| Compound | Symmetry | Case | Functional | Remark | Result | experiment |
|---|---|---|---|---|---|---|
| SnMoSe4 | Cm | at 8 GPa | PBEsol+DMFT | - | linear specific heat coefficient γ 5.004 mJ/(mol K²) | - |
| Pd$_{6}$MgTe$_{2}$ | #189 | - | r2SCAN meta-GGA | - | energy above hull (E$_{hull}$) 103 meV per atom; cohesive energy of the solid 3.78 eV atom⁻¹; total density of states (TDOS) at E$_{F}$ 0.40 per eV per atom; bare electronic specific heat coefficient γ 8.55 mJ/(mol K²); density ρ 9.82 g/cc; formation energy E$_{f}$ calculated with spin–orbit coupling (SOC) -0.346 eV atom⁻¹ | - |
| ZnNa$_{6}$Ge$_{2}$ | #12 | - | r2SCAN meta-GGA | - | energy above hull (E$_{hull}$) 0.0 meV per atom; cohesive energy of the solid 1.90 eV atom⁻¹; total density of states (TDOS) at E$_{F}$ 0.013 per eV per atom; bare electronic specific heat coefficient γ 0.27 mJ/(mol K²); density ρ 2.60 g/cc | - |
| Hf$_{6}$BAs$_{2}$ | #189 | - | r2SCAN meta-GGA | - | energy above hull (E$_{hull}$) 10 meV per atom; cohesive energy of the solid 6.37 eV atom⁻¹; total density of states (TDOS) at E$_{F}$ 0.23 per eV per atom; bare electronic specific heat coefficient γ 4.95 mJ/(mol K²); density ρ 12.69 g/cc; formation energy E$_{f}$ calculated with spin–orbit coupling (SOC) -0.801 eV atom⁻¹ | - |
| TaTi | #129 | - | PBEsol+DMFT | - | linear specific heat coefficient γ 10.466 mJ/(mol K²) | - |
| UPd2Ga | Pnma | - | r2SCAN meta-GGA | - | energy above hull (E$_{hull}$) 2 meV per atom; cohesive energy of the solid 4.74 eV atom⁻¹; total density of states (TDOS) at E$_{F}$ 0.56 per eV per atom; bare electronic specific heat coefficient γ 5.32 mJ/(mol K²); density ρ 11.49 g/cc; formation energy E$_{f}$ calculated with spin–orbit coupling (SOC) -0.612 eV atom⁻¹ | Sommerfeld coefficient = 172 mJ/(mol K²) (YPd2Si type, low-temperature C/T, lowest T or extrapolated to 0 K) |
| SnCuPdRh | #216 | - | r2SCAN meta-GGA | - | energy above hull (E$_{hull}$) 22 meV per atom; cohesive energy of the solid 4.53 eV atom⁻¹; total density of states (TDOS) at E$_{F}$ 0.58 per eV per atom; bare electronic specific heat coefficient γ 5.48 mJ/(mol K²); density ρ 10.87 g/cc; formation energy E$_{f}$ calculated with spin–orbit coupling (SOC) -0.355 eV atom⁻¹ | - |
| In$_{2}$Co$_{3}$Ge$_{2}$ | #71 | - | PBEsol+DMFT | - | linear specific heat coefficient γ 16.345 mJ/(mol K²) | - |
| InAu$_{2}$Ag$_{5}$ | #55 | - | r2SCAN meta-GGA | - | energy above hull (E$_{hull}$) 12 meV per atom; cohesive energy of the solid 3.04 eV atom⁻¹; total density of states (TDOS) at E$_{F}$ 0.25 per eV per atom; bare electronic specific heat coefficient γ 4.64 mJ/(mol K²); density ρ 12.2 g/cc; formation energy E$_{f}$ calculated with spin–orbit coupling (SOC) -0.091 eV atom⁻¹ | - |
| Ag$_{2}$Y | #139 | - | r2SCAN meta-GGA | - | lattice vibrational entropy at 50 K 21.0 J/(mol K); lattice vibrational entropy at 100 K 56.1 J/(mol K); lattice vibrational entropy at 200 K 102.3 J/(mol K); lattice vibrational entropy at 298 K 131.1 J/(mol K); lattice vibrational entropy at 600 K 182.7 J/(mol K); lattice vibrational entropy at 1000 K 220.8 J/(mol K) | - |
| Sc3NiPd2Al3 | P-62m | - | r2SCAN meta-GGA | - | energy above hull (E$_{hull}$) 0.0 meV per atom; cohesive energy of the solid 4.78 eV atom⁻¹; total density of states (TDOS) at E$_{F}$ 0.69 per eV per atom; bare electronic specific heat coefficient γ 14.67 mJ/(mol K²); density ρ 5.32 g/cc | - |
| a-Si$_{0.36}$Al$_{0.32}$Ti$_{0.25}$P$_{0.07}$O$_{1.88}$ | - | - | r2SCAN+rVV10 | a learned potential made the glass | phonon entropy at 300 K 1.79 k_B per atom; phonon zero-point energy 93.8 meV per atom | - |
| gamma-AgMgSb | - | - | r2SCAN meta-GGA | - | C$_{p}$ at 300 K 74.64 J/(mol K); S_298.15 119.61 J/(mol K) | - |
| Cu$_{2}$Y$_{2}$O$_{5}$ | #62 | - | r2SCAN meta-GGA | - | C$_{V}$ at 50 K 29.7 J/(mol K); C$_{V}$ at 100 K 79.2 J/(mol K); C$_{V}$ at 200 K 147.6 J/(mol K); C$_{V}$ at 298 K 180.9 J/(mol K); C$_{V}$ at 600 K 211.5 J/(mol K); C$_{V}$ at 1000 K 219.6 J/(mol K) | Cu2Y2O5 (Pna21): heat capacity = 184.3 J/(mol K) (powder, 298.15 K, adiabatic calorimetry) |
| Zn$_{6}$Cu$_{3}$Pt$_{2}$ | #1 | - | r2SCAN meta-GGA | - | energy above hull (E$_{hull}$) 58 meV per atom; cohesive energy of the solid 3.17 eV atom⁻¹; total density of states (TDOS) at E$_{F}$ 0.25 per eV per atom; bare electronic specific heat coefficient γ 6.4 mJ/(mol K²); density ρ 11.01 g/cc; formation energy E$_{f}$ calculated with spin–orbit coupling (SOC) -0.261 eV atom⁻¹ | - |
| phe-BeP$_{2}$N$_{4}$ | - | - | r2SCAN meta-GGA | - | C$_{V}$ at 50 K 2.1 J/(mol K); C$_{V}$ at 100 K 14.0 J/(mol K); C$_{V}$ at 200 K 52.5 J/(mol K); C$_{V}$ at 298 K 86.1 J/(mol K); C$_{V}$ at 600 K 140.0 J/(mol K); C$_{V}$ at 1000 K 160.3 J/(mol K) | - |